Simulation summary

formula & symmetry & system & experiment & functional & remark & result \\
\hline
ScMo(BO3)2 & R-3, No. 148 & - & - & HSE06, on the structure from r2SCAN+U & - & ion-clamped dielectric constant 3.73 \\
Sr3MnN3 & P63/m & - & - & r2SCAN meta-GGA & - & per-axis rms displacement of Sr atoms from equilibrium at 0 K 0.042 Å; per-axis rms displacement of Mn atoms from equilibrium at 0 K 0.040 Å; per-axis rms displacement of N atoms from equilibrium at 0 K 0.063 Å \\
antimony oxysulfide & P4/nmm, No. 129 & - & - & r2SCAN+D4 & - & exfoliation energy 27.8 meV/Å²; exfoliation energy without dispersion correction 13.03 meV/Å² \\
PtZn5 & Cmmm, No. 65 & - & - & r2SCAN meta-GGA & - & Pt 5d contribution to N(EF) in states per eV per Pt atom 0.15; Zn 3d contribution to N(EF) in states per eV per Zn atom 0.006 \\
MgZrSe2 & P63/mmc, No. 194 & - & - & HSE06 hybrid DFT & - & ΔHf -1.41 eV atom⁻¹ \\
SRO & P63mc, No. 186 & - & - & r2SCAN meta-GGA & - & energy offset ΔE to the next same-spin valence band 0.13 eV \\
Er2Mn12P7 & P-6, No. 174 & - & - & r2SCAN meta-GGA & - & Er 5d contribution to N(EF) in states per eV per Er atom 0.46; Mn 3d contribution to N(EF) in states per eV per Mn atom 0.71; P 3p contribution to N(EF) in states per eV per P atom 0.11 \\
alpha-PbO2-type tin dioxide & - & - & SnO2 (Pbcn): band gap 3.74 eV (film, optical transmission) & r2SCAN meta-GGA & - & computed direct gap Eg^dir 2.09 eV \\
Ti3Pd2 & P4/mmm & - & - & r2SCAN meta-GGA & the magnetic order is undecided & magnetic moment per atom 0.10 μB per atom \\
Ni5AsTe2 & I4/mmm, No. 139 & - & - & r2SCAN+rVV10 & - & lattice parameter a 3.717 Å; lattice constant c 18.65 Å; density 8.038 g cm⁻³; mean NN distance 2.462 Å \\
Zn3Zr2TiN6 & P31m, No. 157 & - & - & LC-ωPBE & - & computed band gap 7.77 eV \\
NiV9O15 & P-1 & - & - & r2SCAN+U & - & net magnetization 0.69 T; spin polarization at EF 100 % \\
Pd7InS2 & I4/mmm & - & - & r2SCAN meta-GGA & - & reflectance at 450 nm 51 %; reflectance at 550 nm 54 %; reflectance at 633 nm 57 %; reflectance at 650 nm 58 % \\
Th2CoAu & P21/m & - & - & r2SCAN meta-GGA & - & lightness in the CIE L*a*b* color space 82; a* coordinate in CIELAB color space 0.00; CIE 1976 b* coordinate 1; C* value in CIELAB color space 1 \\
Ca2AsI (0001)/ThCl4 (100) heterostructure & - & - & - & r2SCAN+rVV10 with HSE06 band edges & - & valence band step from ThCl4 to Ca2AsI 3.64 eV; conduction band step from ThCl4 to Ca2AsI 0.66 eV \\
CrWMoO6 & P-31c, No. 163 & - & - & r2SCAN+U & - & valence band edge splitting ΔEv between spin channels 1.82 eV; conduction band edge splitting ΔEc between spin channels 0.02 eV \\
Sr3AlSb3 & Cmce, No. 64 & Sb-on-Al antisite (Sb(Al)) & - & r2SCAN+rVV10 with HSE06 band edges & - & number of unpaired electrons (q = +2) 0.00; number of unpaired electrons (q = +1) 1; number of unpaired electrons (q = 0) 0.00; number of unpaired electrons (q = -1) 1; number of unpaired electrons (q = -2) 0.00 \\
LiNbO3-type ZnTiO3 & R3c & interstitial Ti & - & r2SCAN with HSE06 band edges & further charges may be stable & (4+/3+) defect level above the top of the valence band 2.92 eV; (4+/3+) defect level below the bottom of the conduction band 1.65 eV; (3+/2+) defect level above the top of the valence band 3.32 eV; (3+/2+) defect level below the bottom of the conduction band 1.25 eV \\
LaMg2GaGe & I4mm, No. 107 & - & - & r2SCAN meta-GGA & - & germanium electric field gradient (Vzz) 7.15 ×10²¹ V/m²; η of the EFG at Ge 0.00; magnitude of CQ(Ge) 33.9 MHz; highest Ge NQR frequency 5.65 MHz \\
C15b MgCu4Sn(2 1 1) slab & - & - & - & r2SCAN meta-GGA & - & surface energy per unit area 1.42 J/m2 \\
Cu2AuIn & Pmmn, No. 59 & - & - & r2SCAN meta-GGA & - & λ_dip (reflectance) 510 nm; dip reflectance 49 % \\
NaCrTiS4 & Cm, No. 8 & - & - & r2SCAN meta-GGA & - & linear pressure coefficient of Eg -22.7 meV/GPa; computed change in band gap per unit volumetric strain 0.92 eV; computed change in the smallest direct energy gap per unit volumetric strain 0.92 eV; logarithmic volume derivative of the magnetic moment 0.13; bulk modulus (K) 40.3 GPa \\
ZnMn2Se4(1 1 0) slab & Fd-3m, No. 227 & ZnMnSe2-terminated, with Se beneath & - & r2SCAN meta-GGA & - & vacuum work function 5.34 eV \\
Ca4BiSbS & I4mm, No. 107 & - & - & r2SCAN with spin–orbit coupling & The undoped crystal's own electrons and holes change the coefficient by 10 μV/K or more up to 10¹⁸ per cm³ at 900 K, and the second set's often at heavier doping and lower temperature too. Those values hang on the gap, and on giving electrons and holes the same relaxation time. r2SCAN usually makes a gap too narrow & intrinsic Seebeck coefficient at 600 K with DOS scattering 299 μV/K; intrinsic Seebeck coefficient at 900 K with DOS scattering 251 μV/K \\